Simulation summary

Q: What does DFT (r2SCAN) give for As1 F1 Rh1 Sr1 (P4/nmm, tetragonal)?
A: The E_above_hull is 0.0 meV/atom, the cohesive energy per atom is 4.92 eV/atom, the Fermi-level density of states is 0.33 per eV per atom, the bare Sommerfeld coefficient is 3.08 mJ/(mol K²) and the ρ_calc is 6.41 g/cm3.

Q: What does DFT (r2SCAN) give for Ni1 Pt2 Sc2 Zn1 (Ibam, orthorhombic)?
A: The E_above_hull is 77 meV/atom, the cohesive energy per atom is 5.14 eV/atom, the Fermi-level density of states is 0.37 per eV per atom, the bare Sommerfeld coefficient is 5.16 mJ/(mol K²), the ρ_calc is 10.03 g/cm3 and the formation energy per atom including spin-orbit coupling is -0.873 eV/atom.

Q: What does DFT (r2SCAN) give for Cu1 Ni2 (Cmcm, orthorhombic)?
A: The E_above_hull is 60 meV/atom, the cohesive energy per atom is 4.34 eV/atom, the Fermi-level density of states is 1.21 per eV per atom, the bare Sommerfeld coefficient is 8.55 mJ/(mol K²) and the ρ_calc is 9.29 g/cm3.

As measured, TiSi2 (Fddd) has a Sommerfeld coefficient of 3.36 mJ/(mol K²) (from 1.6 to 22 K, from the heat capacity, on a single crystal).
Task: estimate the PBEsol+DMFT result for C40 TiSi2 (P6222).
Answer: Sommerfeld coefficient 3.240 mJ/(mol K²)